Calculated properties

Calculations on Tl$_3$Mn$_2$CrSe$_6$ (C2/m, #12) with DFT (r2SCAN) yield a saturation magnetic polarisation J$_s$ of 0.46 T and a DOS spin polarization at E$_F$ of 88 %. Calculations on MgCdMnF$_6$ (P-31c, #163) with r2SCAN+U yield a volume per atom of 12.7 A^3/atom. With r2SCAN+U, we obtain for SrMn$_3$(P$_2$O$_7$)$_2$ (P2$_1$/c, #14) a bulk modulus B$_0$ of 89 GPa. With hybrid DFT (HSE06), we obtain for Cu$_2$Ag$_7$ (P-31m, #162) (P = 3 GPa) a calculated band gap of 0.00 eV. With DFT (LDA), we obtain for VFe3 (Pm-3m) a calculated band gap of 0.00 eV. Calculations on Ca2SeH2 (I4/mmm) with DFT (LDA) yield a bulk modulus B$_0$ of 57 GPa. With HSE06+D3(BJ), we obtain for SbSe$_2$ (C2/m, #12) (initial structure: C2) (remark: doubtful: it includes the strain energy of another functional's geometry) a relative energy vs. the C2/m polymorph of -0.22 meV/atom. Calculations on ZrTi$_2$Mn (P4/mmm, #123) with DFT (r2SCAN) yield a volume per atom of 16.6 A^3/atom. With r2SCAN+rVV10, we obtain for LuSbI$_6$ (C2, #5) a m$_e$* at 5° from [101] of 0.60 m0, an electron effective mass m$_e$* along the b direction of 3.0 m0 and a m$_e$* at 4° from [10−1] of 3.8 m0. With r2SCAN+U, we obtain for CrBO$_3$ (R-3c, #167) (evaluated at temperature T = 600 K) a cubic anharmonic force as a percentage of the harmonic force at classical thermal displacements of 17, a 100 × τ$_{4ph}$⁻¹/τ$_{total}$⁻¹ for heat-carrying modes of 6 and a percentage of lattice thermal conductivity from wave-like tunnelling of 2. Calculations on CaCTeO$_5$ (Pbca, #61) with DFT (r2SCAN) yield a Ca RMS displacement per axis at 0 K of 0.049 angstrom, a C RMS displacement per axis at 0 K of 0.053 angstrom, a Te RMS displacement per axis at 0 K of 0.035 angstrom and an O RMS displacement per axis at 0 K of 0.062 angstrom. Calculations on YScCo2Al (Imm2) with DFT (r2SCAN) yield an Y 4d electron count per atom (filled states) of 2.3, an yttrium 4d band centre (filled states only, Fermi level at zero) of -2.22 eV, a Sc 3d electron count per atom (filled states) of 1.8, a scandium 3d band centre (filled states only, Fermi level at zero) of -1.76 eV, a Co 3d electron count per atom (filled states) of 7.9 and a cobalt 3d band centre (filled states only, Fermi level at zero) of -1.92 eV. With DFT (r2SCAN), we obtain for a random substitutional alloy of Y$_6$W$_{0.5}$Te$_{0.5}$O$_{12}$ (R-3, #148) a mixing enthalpy ΔH$_{mix}$ of 0.0 meV/atom, an interaction parameter Ω of 0.003 eV per shared site, a crystallographic density D$_x$ of 5.69 g/cm^3 and an excess volume relative to Vegard's law of 0.0 %. With r2SCAN+U, we obtain for Ca$_2$ScPuO$_6$ (P2$_1$/c, #14) an abs(C$_Q$) for Sc of 5.69 MHz and a highest NQR transition frequency for Sc of 1.19 MHz. With hybrid DFT (HSE06), we obtain for Rb$_4$At$_3$Br (Cmmm, #65) a calculated lowest direct bandgap of 3.97 eV, a bandgap calculated with spin–orbit coupling (SOC) of 3.12 eV and a calculated smallest same-k valence-to-conduction gap with SOC of 3.12 eV. With r2SCAN+rVV10, we obtain for Tl4Pm3YS8 (R-3m) a conduction-band effective mass parallel to the ab plane of 0.76 m0 and a conduction-band effective mass along c of 6.8 m0. Calculations on La$_2$EuSi$_2$ (P4/mbm, #127) with DFT (r2SCAN) yield a La 5d electron count per atom (filled states) of 2.1, a lanthanum 5d band centre (filled states only, Fermi level at zero) of -1.64 eV, a La 4f electron count per atom (filled states) of 0.1, a lanthanum 4f band centre (filled states only, Fermi level at zero) of -1.22 eV, a Eu 5d electron count per atom (filled states) of 1.5 and a europium 5d band centre (filled states only, Fermi level at zero) of -1.86 eV. Calculations on Ag$_5$SbTe$_4$ (C2/m, #12) with r2SCAN+rVV10 yield a volume per atom of 25.5 A^3/atom. With DFT (r2SCAN), we obtain for Ti$_2$Ir$_2$Cu$_2$GaAl (P-4m2, #115) a position of the reflectivity dip of 460 nm and a minimum reflectance of the dip of 43 %. Calculations on P-43m Cu3VS4(110) on P63/mmc WS2(0001) with r2SCAN+rVV10 with HSE06 band edges yield a hole barrier from the film into the substrate of 0.63 eV and an electron barrier from the substrate into the film of 1.13 eV. Calculations on P-3m1 Sb2Te(0001) on I-42d CuGaTe2(110) with r2SCAN+rVV10 (remark: this method failed a lab check: work of separation) yield a work of separation (WoS) of 0.18 J m⁻². Calculations on an O atom occupying an I lattice site in ReI$_3$ (P2$_1$/m, #11) (Wyckoff position 2e at (0.46, 0.25, 0.56)) with hybrid DFT (HSE06) yield a (0/-) level relative to the valence band maximum of 0.88 eV and a (0/-) level's depth below the conduction band minimum of 0.46 eV. With DFT (r2SCAN), we obtain for Nb$_2$Ni$_3$Rh$_3$ (Pmmm, #47) a Re ε$_r$ at 633 nm wavelength of 9.1 and an absorptive part ε$_2$ of the complex permittivity for 633 nm light of 50. When C9H6N12S4Zn4 (R3m) is measured, the volume is 13.61 Å³/atom (298 K, diffraction). With r2SCAN+rVV10, we obtain for C$_9$H$_6$N$_{12}$S$_4$Zn$_4$ (R3m, #160) a volume per atom of 13.0 A^3/atom. Calculations on Sc2O2S (P63/mmc) with DFT (r2SCAN) (remark: without LO-TO splitting) yield a highest Γ-point phonon frequency of 623 cm^-1. With a learned potential, harmonic, on a structure that the potential relaxed and DFT didn't, we obtain for YMg$_9$ (P-6m2, #187) (element: Y) a lowest Γ-point optical phonon frequency from a machine-learned potential (negative if imaginary) of 37 cm^-1, a maximum phonon frequency at Γ from a machine-learned interatomic potential (no NAC) of 249 cm^-1, a lowest phonon frequency at cell-doubling wavevectors from a machine-learning potential (negative if imaginary) of 17 cm^-1, an imaginary soft-mode frequency from an ML potential (most negative value, 0 if none) of 0 cm^-1, a phonon ω$_{max}$ (MLIP) of 249 cm^-1 and a mean phonon frequency ⟨ω⟩ (MLIP) of 158 cm^-1. With r2SCAN+SOC, we obtain for NaOH (Pbcm, #57) an energy separation of the spin-split valence bands of 0.00 meV, a linear spin-splitting coefficient for holes of 0.00 eV Å, a SOC-induced conduction-band spin splitting of 0.00 meV and a coefficient α of the linear-in-k spin splitting in the conduction band of 0.00 eV Å. Calculations on BaLaAgS$_3$ (Pnma, #62) with r2SCAN+rVV10 yield a mean energy of the filled lanthanum 4f states measured from the valence band edge of -1.10 eV, a S 3p electron count per atom (filled states) of 5.0 and a mean energy of the filled sulfur 3p states measured from the valence band edge of -1.82 eV. With DFT (r2SCAN), we obtain for Gd$_3$N$_2$S (P-3m1, #164) a S 3p electron count per atom (filled states) of 4.6 and a sulfur 3p band centre (filled states only, Fermi level at zero) of -4.71 eV. Calculations on BaSr$_2$SnSe$_4$ (Imma, #74) with r2SCAN+rVV10 yield a conduction-band density-of-states effective mass of 0.65 m0, a conduction band effective density of states N$_c$ at 300 K of 1.3e+19 per cm³, an energy separation between the two lowest conduction bands of 0.09 eV, a hole eff. mass of 1.2 m0, a density-of-states mass m$_d$* for holes of 2.6 m0 and a 300 K effective density of valence-band states N$_V$ of 1.1e+20 per cm³. Calculations on V2OF7 (Cm) with r2SCAN+U+rVV10 and HSE06 yield a position of the strongest infrared absorption band of 767 cm^-1, a highest infrared intensity among the vibrational modes of 672 km/mol, a combined IR intensity of all vibrational modes of 3181 km/mol and a highest polar longitudinal optical phonon frequency of 1118 cm^-1. Calculations on Au$_2$TlBi$_2$ (C2/m, #12) with r2SCAN+rVV10 yield a bulk modulus B$_0$ of 55 GPa.